rock-salt CoO [#225]
functional: r2SCAN
atomic volume: 9.5 Å3/atom
expt.: volume = 9.71 Å³/atom (diffraction)

ordered Zr₄CuAs₀.₅P₀.₅ [#83], SL with (m, n) = (2, 2)
functional: PET-OMat-S (machine-learned potential)
atomic volume: 19.2 Å3/atom

Mo₃Cs₂O₁₀ [#15]
functional: r²SCANh
atomic volume: 19.4 Å3/atom

zeta-Ti₄N₃, spin polarization neglected
functional: r2SCAN
atomic volume: 10.7 Å3/atom